Calculated properties

CuAu-ordered GaAs0.5P0.5 (100) surface, terminated by GaAs over GaP, from the bulk band edges
functional: r2SCAN
surface ionization energy: 5.26 eV

Cu2InAlS4 (110) surface (space group I-4, No. 82), terminated by CuInS2 over S, from the bulk band edges
functional: HSE06
surface ionization energy: 6.06 eV

scandium(III) selenide, atomically thin sheet
functional: HSE06+D3
ionization potential: 6.98 eV

Cs4Re6(CN)4S9 (01-1) surface (space group P-1, No. 2), terminated by N over N and Cs, from the bulk band edges
functional: r²SCAN+rVV10
surface ionization energy: 4.37 eV

MgV4S8 (space group F-43m), (001) surface, 14.6 Å film
functional: r2SCAN
surface ionization energy: 5.94 eV

Tl2Si2O5 (100) surface (space group Fm-3, No. 202)
functional: r2SCAN
surface ionization energy: 5.79 eV

CuIrSiS4 (110) surface (space group Imma, No. 74), terminated by a half-occupied layer of Cu over 2 S, from the bulk band edges
functional: r2SCAN
surface ionization energy: 5.64 eV

LaYSe3 (100) surface (space group Pnma, No. 62), terminated by Se over Se and La, from the bulk band edges
functional: r²SCAN+rVV10
surface ionization energy: 6.07 eV

CuInGeSe4 (001) surface (space group I-4, No. 82), terminated by a half-occupied layer of Ge over 2 Se, from the bulk band edges
functional: r²SCAN+rVV10
surface ionization energy: 5.41 eV

ordered In0.5Al0.5N (010) surface (space group Pna2_1, No. 33), terminated by N over InAl, from the bulk band edges
functional: r2SCAN
surface ionization energy: 5.93 eV

Mg2CdTeSe2 (110) surface (space group Cmc2_1, No. 36), terminated by MgSe over CdTe, from the bulk band edges
functional: HSE06
surface ionization energy: 6.57 eV

chalcopyrite zinc tin arsenide (110) surface (space group I-42d, No. 122)
functional: r²SCAN+rVV10
surface ionization energy: 5.07 eV

Sr3Zn2As2Se2 (10-17) surface (space group R-3m, No. 166)
functional: r²SCAN+rVV10
surface ionization energy: 3.85 eV

antimony selenide (010) surface (space group P2_1/c, No. 14), terminated by Se over Se and 2 Sb, from the bulk band edges
functional: HSE06
surface ionization energy: 5.52 eV
experiment: Sb2Se3 (orthorhombic, Pbnm setting, Pnma): surface ionisation energy 5.13 eV ((100) face, XPS valence band edge and secondary electron cut-off)

Zn3Sn2O7 (space group Cmc21), (110) surface, ending in O over Zn, from the bulk band edges
functional: HSE06
surface ionization energy: 8.44 eV

Tl3BSe3 (10-10) surface (space group P6_3/m, No. 176)
functional: r2SCAN
surface ionization energy: 4.53 eV

Li6TlSn8Br24 (100) surface (space group C2, No. 5)
functional: r2SCAN
surface ionization energy: 6.41 eV

palladium nitrate (001) surface (space group P2_1/c, No. 14), terminated by O over O, from the bulk band edges
functional: r²SCAN+rVV10
surface ionization energy: 7.04 eV

CoNbO4 (001) surface (space group C2/m, No. 12), terminated by 2 O over Co, from the bulk band edges
functional: r²SCAN+U
surface ionization energy: 7.31 eV

Ca3GeN3 (10-11) surface (space group R-3, No. 148), terminated by Ca over N, from the bulk band edges
functional: r2SCAN
surface ionization energy: 2.64 eV

MnTa2F12 (space group P-1), sheet, 1 layer
functional: HSEsol
surface ionization energy: 9.02 eV

Mg2Sn2As3P (space group C2), (30-1) surface
functional: r2SCAN
surface ionization energy: 5.30 eV

Ba8In8O19 (space group Cm), (110) surface, ending in Ba over O and In2O3, from the bulk band edges
functional: r2SCAN
surface ionization energy: 3.82 eV

Zn2NCl (100) surface (space group Pna2_1, No. 33)
functional: r2SCAN
surface ionization energy: 5.85 eV

BeB2C2 (010) surface (space group Pmmn, No. 59), terminated by Be over B4C4, from the bulk band edges
functional: r2SCAN
surface ionization energy: 3.67 eV

AlPSiS, neutral silicon vacancy in a sheet, 48-atom cell
functional: HSE12s
remark: doubtful
ionization potential: 6.32 eV

Ga4AlN3P2 (space group C2), (100) surface, 11.5 Å film
functional: HISS
surface ionization energy: 6.03 eV

gadolinium pyrosilicate (110) surface (space group Fd-3m, No. 227)
functional: r2SCAN
surface ionization energy: 5.27 eV

half-Heusler ScNiSb (110) surface, terminated by ScNiSb over ScNiSb, from the bulk band edges
functional: HSE06
surface ionization energy: 3.94 eV

Sb2Te2S (space group R-3m), (0001) surface
functional: r²SCAN+rVV10
surface ionization energy: 5.01 eV

ScAlCl6, atomically thin sheet
functional: PBEsol
ionization potential: 8.01 eV

Ag2TeI6 (space group P-31m, No. 162), atomically thin sheet, 1 layer
functional: MGGAC
surface ionization energy: 6.41 eV